Calculated properties

When rhombohedral ZnErAsO (space group No. 166) is calculated with PBEsol, the magnetization M is 0.7 Bohr magnetons per atom.
We ran r2SCAN on orthorhombic InZrPt<sub>2</sub> (space group No. 59) and found that its In quadrupolar coupling constant C<sub>Q</sub> (absolute value) is 99.4 MHz and its highest nuclear quadrupole resonance frequency of indium is 16.5 MHz.
We ran PET-OMAD-S (machine-learned potential) on rhombohedral In<sub>3</sub>P<sub>2</sub> (space group No. 166) (at the lattice parameters of In<sub>3</sub>As<sub>2</sub>) and found that its frequency of the lowest Γ-point optical mode (negative values denote imaginary frequencies) is 42.55 cm^-1.
We ran r2SCAN on tetragonal Al<sub>3</sub>Ni<sub>12</sub>V (space group No. 123) and found that its V 3d electron count per atom (filled states) is 3.9, its occupied V 3d band centre relative to E<sub>F</sub> is -2.86 eV, its Ni 3d electron count per atom (filled states) is 8.9, its occupied Ni 3d band centre relative to E<sub>F</sub> is -2.11 eV, its Al 3p electron count per atom (filled states) is 2.4 and its occupied Al 3p band centre relative to E<sub>F</sub> is -4.35 eV.
We ran r2SCAN on ZnIn2O4 (space group Pnma) and found that its B/G is 2.77, its P-wave velocity V<sub>P</sub> is 5.12 km/s, its shear wave velocity is 2.53 km/s, its v<sub>m</sub> is 2.84 km/s, its characteristic Debye temperature Θ is 361 K and its minimum phonon thermal conductivity is 1.0 W/mK.
When cubic SnPtSe (space group No. 198) is calculated with r2SCAN, the static k value is 29.
We ran r2SCAN+U on the (100) surface of MnHP2O7 (space group P21/c) (ending in Mn over half a plane of O, half a plane of O and PO) and found that its directionally averaged tensile surface stress is -0.4 N/m.
When hexagonal InLaO<sub>3</sub> (space group No. 185) is calculated with derived from AMSET without the carriers' screening of phonons (r2SCAN's bands fitted to HSE06's, with spin-orbit coupling), and from the phonons' Boltzmann equation (r2SCAN), the figure of merit zT at 900 K and optimal electron doping, with κ<sub>l</sub> scaled from its 300 K value is 0.0512.
We ran r2SCAN+U on NiVO4 (space group C2/m) (remark: may be too low, without LO-TO splitting) and found that its maximum phonon wavenumber is 974 cm^-1.
We ran PBEsol on tetragonal Al<sub>3</sub>PSb<sub>2</sub> (space group No. 119) (P = 6 GPa) and found that its frequency of the lowest Γ-point optical mode (negative values denote imaginary frequencies) is 43.33 cm^-1.
When orthorhombic Pd<sub>5</sub>Fe (010) (space group No. 65) (2 Pd termination above FePd) is calculated with r2SCAN, the directionally averaged tensile surface stress is 1.7 N/m.
We ran DD-RSH-CAM on Mg<sub>Dy</sub> in monoclinic DyNa<sub>3</sub>Cl<sub>6</sub> (space group No. 14) (remark: 4f levels left out) and found that its charge-state transition level (-/+) referenced to the VBM is 2.37 eV and its charge-state transition level (-/+) under the CBM is 6.51 eV.
When a random alloy of YNb0.5Ta0.5O4 (space group C2/c) is calculated with r2SCAN, the mixing energy is 0.3 meV atom⁻¹, the alloy interaction parameter is 0.007 eV per shared site, the calculated density is 6.53 g/cm3 and the excess volume over the linear Vegard interpolation between end members is 0.0 %.
When Co on Mg's site in Mg3HgS4 (space group Pmn21) (site 2a at 0 0.17 0, in the growth that favours it most) is calculated with r2SCAN with HSE06 band edges, the E<sub>form</sub> (E<sub>F</sub> at midgap) is 0.27 eV.
When monoclinic CsGeICl<sub>2</sub> (space group No. 8) is calculated with r2SCAN+rVV10, the VB1–VB2 splitting is 1.93 eV.
We ran r2SCAN on CrAl4 (space group I4/m) and found that its imaginary part of the dielectric constant due to interband transitions at 0.5 eV is 64, its imaginary part of the dielectric constant due to interband transitions at 0.75 eV is 60, its imaginary part of the dielectric constant due to interband transitions at 1 eV is 71, its imaginary part of the dielectric constant due to interband transitions at 1.25 eV is 58, its imaginary part of the dielectric constant due to interband transitions at 1.5 eV is 44 and its imaginary part of the dielectric constant due to interband transitions at 2 eV is 34.
When monoclinic PuY<sub>2</sub>Cs<sub>3</sub>Te<sub>6</sub> (space group No. 12) is calculated with r2SCAN+rVV10, the m<sub>e</sub>* along b is 6.2 m₀ and the electron effective mass in a direction tilted 6 degrees from the a axis is 20 m₀.
When hexagonal Al<sub>3</sub>IrCa<sub>2</sub> (space group No. 194) is calculated with r2SCAN, the phonon energy ħω below which 50% of the resistivity ρ(77 K) arises is 18 meV.
Experimentally, In2Ba2Si3O10S (orthorhombic) has a density of 4.837 g/cm³ (calculated from X-ray cell). We ran r2SCAN on orthorhombic In<sub>2</sub>Ba<sub>2</sub>Si<sub>3</sub>O<sub>10</sub>S (space group No. 29) and found that its energy above the convex hull is 0.0 meV atom⁻¹, its cohesion energy is 5.76 eV/atom and its calculated density is 4.80 g/cm3.
We ran r2SCAN on Ag3MoO3F3 (space group R3) and found that its n (E ⊥ c) is 2.177 and its refractive index for light polarized along the c axis is 1.913.
We ran r2SCAN+U on tetragonal MnF<sub>4</sub> (space group No. 109) and found that its J<sub>s</sub> is 0.61 T.
We ran r2SCAN+U on monoclinic WCoPb<sub>2</sub>O<sub>6</sub> (space group No. 12) and found that its frequency of the lowest Γ-point optical mode is 22 cm^-1.
We ran r2SCAN+rVV10 on tetragonal AlRbTe<sub>2</sub> (space group No. 140) and found that its ΔE<sub>f</sub> is -1.0 eV/atom.
In the lab, CuNa2F4 (P21/c) shows a bulk modulus of 46.1 GPa (neutron powder diffraction to 5 GPa). We ran r2SCAN on monoclinic CuNa<sub>2</sub>F<sub>4</sub> (space group No. 14) and found that its G-modulus is 26.6 GPa, its modulus of elasticity is 68.5 GPa, its lateral contraction ratio ν is 0.29, its calculated density is 3.67 g/cm3, its modulus of hydrostatic compression is 52.6 GPa and its universal anisotropic index is 0.51.
We ran r2SCAN on LaHg3 (space group P63/mmc) and found that its imaginary part of the dielectric constant due to interband transitions at 0.5 eV is 90, its imaginary part of the dielectric constant due to interband transitions at 0.75 eV is 55, its imaginary part of the dielectric constant due to interband transitions at 1 eV is 36, its imaginary part of the dielectric constant due to interband transitions at 1.25 eV is 28, its imaginary part of the dielectric constant due to interband transitions at 1.5 eV is 17 and its imaginary part of the dielectric constant due to interband transitions at 2 eV is 11.
We ran r2SCAN on monoclinic Au<sub>2</sub>Cu<sub>6</sub>Ge (space group No. 10) and found that its zz component of the Ge electric-field-gradient tensor in its principal axis system is 9.50 ×10²¹ V/m², its η<sub>Q</sub>(Ge) is 0.86, its Ge quadrupolar coupling constant C<sub>Q</sub> (absolute value) is 45.0 MHz and its highest nuclear quadrupole resonance frequency of germanium is 7.03 MHz.
When melt-quenched amorphous In<sub>35.1</sub>W<sub>3.1</sub>O<sub>61.8</sub> is calculated with r2SCAN with HSE06's shift (remark: a learned potential made the glass), the calculated optical gap E<sub>opt</sub> from Tauc extrapolation is 2.599 eV and the n (λ = 633 nm) is 2.150.
When tetragonal CdAg<sub>2</sub>O<sub>4</sub> (space group No. 141) is calculated with r2SCAN, the calculated density is 6.47 g/cm3.
We ran r2SCAN on monoclinic Cu<sub>4</sub>Ir<sub>2</sub>La<sub>3</sub> (space group No. 12) and found that its G-modulus is 21.7 GPa, its modulus of elasticity is 60.3 GPa, its lateral contraction ratio ν is 0.39, its calculated density is 9.32 g/cm3, its modulus of hydrostatic compression is 85.5 GPa and its universal anisotropic index is 0.62.
We ran TASK on tetragonal B<sub>3</sub>N<sub>2</sub>As (space group No. 119) (under uniaxial strain of -3.6% in the [001] direction, other dimensions fixed) and found that its calculated E<sub>gap</sub> is 1.5 eV.
When Cs2Pt(NO3)5 (space group P3221) is calculated with r2SCAN, the NN N–O separation is 1.21 angstrom, the NN Pt–O separation is 2.00 angstrom and the NN Cs–O separation is 2.99 angstrom.
As measured, CuO (C2/c) has a density of 6.5 g/cm³ (298 K). When monoclinic CuO (space group No. 12) is calculated with r2SCAN+U, the energy above the convex hull is 77 meV atom⁻¹ and the calculated density is 6.74 g/cm3.